Computed values

Formula	Symmetry	Functional	Remark	Result	experiment
CuAu-ordered CuInS2	P-4m2	r2SCAN+D3(BJ)	doubtful: it includes the strain energy of another functional's geometry	energy of formation -0.69 eV/atom	CuInS2 (I-42d): formation enthalpy = -222 kJ/mol (from 902 to 1,110 K, by Knudsen-cell mass spectrometry)
LaPdP	P63/mmc	r2SCAN	-	phonon-limited resistivity at 300 K 65.0 μΩ cm	-